According to AMSET without the carriers' screening of phonons (r2SCAN's bands fitted to HSE06's, with spin-orbit coupling), orthorhombic ZnSnN2 (Pna21) has a ratio of POP to total scattering rate for electrons in the pristine crystal at T = 900 K of 96 %, a thermoelectric power factor (PF) anisotropy ratio, best/worst axis, with electron doping optimised for the best axis (AMSET, T = 900 K) of 1.1, a maximum n-type power factor along the best axis at 900 K (AMSET) of 6.5 μW/(cm K²), an AMSET n-type conductivity at 900 K for n = 10¹⁹ cm⁻³ of 175 S/cm and an AMSET carrier mobility at an n-type doping level of 10¹⁹ cm⁻³ and T = 900 K of 109 cm²/(V s).
At the r²SCAN level, Na$_5$CoO$_2$S (P4/mmm, no. 123) shows a relative change in magnetic moment per unit volumetric strain, (dM/M)/(dV/V) of 0.10 and a bulk modulus of 40.0 GPa.
According to r²SCAN, ZnGeF6 (P-31c) (at 300 K) has a lattice thermal conductivity κ$_L$ of an individual 100 nm crystallite along the a axis of 3.2 W/(m K), a lattice thermal conductivity κ$_L$ of an individual 100 nm crystallite along the b axis of 3.2 W/(m K) and a κ$_L$ along c in a single 100 nm grain of 4.7 W/(m K).
At the r²SCAN level, K$_2$HgO$_2$ (I4/mmm, no. 139) (300 K) shows a cutoff frequency for 50% of the phonon heat transport of 36 cm⁻¹ and a cutoff frequency for 90% of the phonon heat transport of 128 cm⁻¹.
According to CHGNet 0.3.0 (machine-learned potential), cattierite (cobalt disulphide) has an average volume per atom of 13.8 Å3/atom. Experimentally, it has a volume of 14.16 Å³/atom (295 K, diffraction).
According to r²SCAN, LaAgCd (P-6m2) has a reflectivity at 450 nm of 48 %, a reflectivity at 550 nm of 66 %, a reflectivity at 633 nm of 71 % and a reflectivity at 650 nm of 72 %.
According to r2SCAN + spin-orbit coupling, n-type conduction in ZrGeTe$_3$Se (Cmc2$_1$, no. 36) (remark: The undoped crystal's own electrons and holes change the coefficient by 10 μV/K or more up to 10¹⁸ per cm³ at 600 K and up to 10¹⁹ at 900 K, and the second set's often at heavier doping and lower temperature too. Those values hang on the gap, and on giving electrons and holes the same relaxation time. r2SCAN usually makes a gap too narrow. HSE06 gives these bands a gap of 0.84 eV) has a Seebeck coefficient at 600 K and a carrier concentration of 1e+18 cm⁻³ of -515 uV/K, a Seebeck coefficient at 600 K and a carrier concentration of 1e+19 cm⁻³ of -406 uV/K, a Seebeck coefficient at 600 K and a carrier concentration of 1e+20 cm⁻³ of -218 uV/K and a Seebeck coefficient at 600 K and a carrier concentration of 1e+21 cm⁻³ of -64 uV/K.
According to r²SCAN, CaBiF5 (P21/c) has an average Bader volume of Ca of 11.5 Å³, an average Bader volume of Bi of 18.0 Å³ and an average Bader volume of F of 14.2 Å³.
At the r²SCAN level, MoIn$_4$ (Im$\bar{3}$m, no. 229) shows a L* of 76, a color coordinate a* of -2, a b* (CIELAB color) of 4 and a chroma C* of 4.
According to r²SCAN, CaLaPt4Sn2 (P-6m2) has a Re(ε) at 633 nm of -3.3 and an imaginary permittivity ε″ at 633 nm of 9.6.
According to HSE06, CoPd$_4$Ni$_2$Ag (P4mm, no. 99) (remark: doubtful: it includes the strain energy of another functional's geometry) has an E$_f$ of -0.19 eV atom⁻¹.
According to rVV10, C$_4$H$_4$O$_2$ (P$\bar{1}$, no. 2) (under an applied pressure of 1 GPa) has a computed smallest direct gap of 3.667 eV.